DFT results

triclinic C<sub>20</sub>H<sub>10</sub>F<sub>4</sub>I<sub>2</sub>N<sub>4</sub> (P-1, No. 2)
functional: r2SCAN+rVV10
nearest-neighbour C–H distance: 1.08 Å
nearest-neighbour C–F distance: 1.33 Å
nearest-neighbour C–N distance: 1.33 Å
C–C nearest-neighbor distance: 1.39 Å
nearest-neighbour C–I distance: 2.07 Å

HoH3 (P-3c1), electrons
functional: DFT-HSE06
Seebeck coefficient S at T = 300 K and doping concentration 1e+18 cm⁻³: -343 μV K⁻¹
Seebeck coefficient S at T = 300 K and doping concentration 1e+19 cm⁻³: -189 μV K⁻¹
Seebeck coefficient S at T = 300 K and doping concentration 1e+20 cm⁻³: -56 μV K⁻¹

monoclinic Zr<sub>4</sub>Co<sub>2</sub>In<sub>4</sub>Sn (P2/m, No. 10)
functional: DFT-r2SCAN
net spin moment: 0.00 Bohr magnetons per atom

trigonal K<sub>3</sub>CaMn<sub>2</sub>Br<sub>9</sub> (P-3m1, No. 164)
functional: DFT-HSE06
calculated direct gap E<sub>g</sub>^dir: 4.91 eV

rhombohedral Tl<sub>2</sub>PbMnBr<sub>6</sub> (R-3, No. 148)
functional: r2SCAN+U+rVV10
average volume per atom: 33.0 Å3/atom

MoRhPd (I4mm)
functional: DFT-r2SCAN
formation energy from the elements: -0.10 eV/atom

orthorhombic ZrNbAs (Pmmn, No. 59)
functional: DFT-r2SCAN
L*: 78
CIELAB red-green coordinate a*: -2
yellowness (b*): 1
CIE 1976 a,b chroma: 2

2H-SnS2 (P-3m1), holes
functional: HSE06+SOC
Seebeck coefficient S at T = 900 K and doping concentration 1e+18 cm⁻³: 865 μV K⁻¹
Seebeck coefficient S at T = 900 K and doping concentration 1e+19 cm⁻³: 667 μV K⁻¹
Seebeck coefficient S at T = 900 K and doping concentration 1e+20 cm⁻³: 469 μV K⁻¹
Seebeck coefficient S at T = 900 K and doping concentration 1e+21 cm⁻³: 274 μV K⁻¹

Pd5Sn (Cmme), (110) surface, 6.8 Å film
functional: BEEF-vdW
remark: doubtful: it includes the strain energy of another functional's geometry
surface energy: 1.16 J/m²

triclinic MnCrO<sub>3</sub> (P-1, No. 2)
functional: r2SCAN+SOC
MAE per unit volume: 1.75 MJ/m³
magnetocrystalline anisotropy energy: 0.27 meV per magnetic atom

orthorhombic Ca<sub>2</sub>NiIrSn<sub>4</sub> (Amm2, No. 38)
functional: DFT-r2SCAN
remark: metallic, and in good metals electrons carry most of the heat
B/G ratio: 1.89
compressional wave velocity: 4.03 km s⁻¹
S-wave velocity V<sub>S</sub>: 2.24 km s⁻¹
average sound speed v<sub>avg</sub>: 2.50 km s⁻¹
θ<sub>D</sub>: 266 K
minimum lattice thermal conductivity: 0.60 W m⁻¹ K⁻¹

monoclinic RbPuTiCl<sub>6</sub> (C2/c, No. 15)
functional: r2SCAN+U+rVV10
energy above the convex hull: 52 meV atom⁻¹
density: 3.43 g/cm^3
ΔE<sub>f</sub> with SOC: -2.167 eV/atom

monoclinic C<sub>6</sub>H<sub>5</sub>OF (P2<sub>1</sub>, No. 4)
functional: r2SCAN+rVV10 shifted to the HSE06 gap
static refractive index n(0): 1.75
high-frequency dielectric constant ε<sub>∞</sub>: 3.05
refractive index at 589 nm: 1.79
Δn(λ → ∞): 0.276
birefringence at 589 nm: 0.305
Abbe's number: 25

rhombohedral AgRuO<sub>3</sub> (R-3, No. 148)
functional: r2SCAN+SOC
MAE per unit volume: 2.55 MJ/m³
magnetocrystalline anisotropy energy: 1.0 meV per magnetic atom

SrPd2In (R-3m)
functional: DFT-r2SCAN
remark: metallic, and in good metals electrons carry most of the heat
κ<sub>e</sub> (Wiedemann–Franz, 300 K): 75 W m⁻¹ K⁻¹
B/G ratio: 2.14
compressional wave velocity: 3.49 km s⁻¹
S-wave velocity V<sub>S</sub>: 1.87 km s⁻¹
average sound speed v<sub>avg</sub>: 2.09 km s⁻¹
θ<sub>D</sub>: 216 K
minimum lattice thermal conductivity: 0.48 W m⁻¹ K⁻¹

CrHf2Pd (Fm-3m)
functional: vdW-DF-C09
remark: doubtful
average Fermi velocity: 2.427 10⁵ m/s

orthorhombic Rb<sub>4</sub>HICl<sub>2</sub> (Cmmm, No. 65)
functional: DFT-r2SCAN
average distance d<sub>avg</sub> from I to the 6 nearest atoms: 3.563 Å

monoclinic KSbB<sub>2</sub>O<sub>6</sub> (Cc, No. 9), electrons
functional: r2SCAN+SOC
Seebeck coefficient S at T = 600 K and doping concentration 1e+18 cm⁻³: -529 μV K⁻¹
Seebeck coefficient S at T = 600 K and doping concentration 1e+19 cm⁻³: -332 μV K⁻¹
Seebeck coefficient S at T = 600 K and doping concentration 1e+20 cm⁻³: -152 μV K⁻¹
Seebeck coefficient S at T = 600 K and doping concentration 1e+21 cm⁻³: -45 μV K⁻¹

Nb2SiTe4 (P21/c)
functional: r2SCAN+rVV10
average electron effective mass: 0.45 m_0

tetragonal Ru<sub>2</sub>PdZn<sub>9</sub> (P4/mmm, No. 123)
functional: DFT-r2SCAN
shear modulus of elasticity: 38.3 GPa
E-modulus: 106 GPa
ν: 0.38
density: 9.16 g/cm^3
bulk modulus: 147 GPa
Ranganathan–Ostoja-Starzewski anisotropy index: 6.2

rhombohedral Sc<sub>8</sub>P<sub>3</sub>Se<sub>4</sub>S (R-3m, No. 166)
functional: DFT-r2SCAN
avg. Bader vol. (Sc): 11.0 Å3
avg. Bader vol. (P): 27.3 Å3
avg. Bader vol. (Se): 29.1 Å3
avg. Bader vol. (S): 25.5 Å3

tetragonal MgTaN<sub>2</sub> (I4<sub>1</sub>/amd, No. 141)
functional: DFT-r2SCAN
lowest zone-centre optic mode frequency (negative when imaginary): 117.4 1/cm

C14H18Cl2HgN2 (P-4b2)
functional: r2SCAN+rVV10 shifted to the HSE06 gap
ordinary refractive index at 589 nm: 1.85
n<sub>c</sub>(589 nm): 1.66

tetragonal Cs<sub>2</sub>RbLuH<sub>6</sub> (I4/m, No. 87)
functional: an estimate of Ce³⁺'s light (PBEsol ΔSCF and a learned potential's force constants, scaled to measurement)
estimated Ce³⁺ 5d–4f photoluminescence (PL) energy: 1.61 eV

Sn2VO4F (P-1)
functional: r2SCAN+rVV10
density: 6.39 g/cm^3
decomposition energy (negative if stable): 155 meV atom⁻¹
cohesive energy (E<sub>coh</sub>): 5.09 eV/atom
electronic DOS g(E<sub>F</sub>): 0.04 per eV per atom

monoclinic Rb<sub>2</sub>Na<sub>3</sub>InBr<sub>6</sub> (C2/m, No. 12)
functional: r2SCAN+rVV10
calculated energy gap: 3.16 eV

orthorhombic Ba<sub>3</sub>As<sub>4</sub> (Fdd2, No. 43)
functional: r2SCAN+rVV10 and r2SCAN
longitudinal piezoelectric e constant maximised over direction: 0.13 C/m²
maximum longitudinal piezoelectric strain constant: 2.5 pC/N
maximum shear piezoelectric coefficient d: 4.6 pC/N
hydrostatic d coefficient magnitude: 2.2 pC/N
longitudinal piezoelectric g constant maximised over direction: 17.9 mV m/N
largest squared electromechanical coupling coefficient for thickness vibration: 0.2 %

tetragonal MnRh<sub>4</sub>Zn<sub>2</sub>Ge (P4/mmm, No. 123)
functional: DFT-r2SCAN
Mn 3d PDOS at E<sub>F</sub> (states/eV/Mn atom): 0.37
Rh 4d PDOS at E<sub>F</sub> (states/eV/Rh atom): 0.63
Zn 3d PDOS at E<sub>F</sub> (states/eV/Zn atom): 0.012
Ge 4s PDOS at E<sub>F</sub> (states/eV/Ge atom): 0.034
Ge 4p PDOS at E<sub>F</sub> (states/eV/Ge atom): 0.14

C4H10CaN2O10 (C2/c), holes
functional: r2SCAN+SOC
remark: The holes are so heavy that they may hop rather than move in bands, which the calculation assumes
Seebeck coefficient S at T = 600 K and doping concentration 1e+18 cm⁻³: 766 μV K⁻¹
Seebeck coefficient S at T = 600 K and doping concentration 1e+19 cm⁻³: 568 μV K⁻¹
Seebeck coefficient S at T = 600 K and doping concentration 1e+20 cm⁻³: 369 μV K⁻¹
Seebeck coefficient S at T = 600 K and doping concentration 1e+21 cm⁻³: 165 μV K⁻¹

tetragonal LaCu<sub>3</sub>Si (I4mm, No. 107)
functional: DFT-r2SCAN
spectral width of the hyperbolic regime: 0.00 eV
mean imaginary part of the interband dielectric function from 800 to 2500 nm: 31

AlAs, Cl<sub>i</sub> migration, zinc-blende, singly positive
functional: DFT-HSE06
remark: not checked against measurements
barrier to long-range migration in 3D: 1.29 eV

triclinic Al<sub>5</sub>Ge<sub>3</sub> (P1, No. 1)
functional: DFT-PBEsol
lowest zone-centre optic mode frequency (negative when imaginary): 53.15 1/cm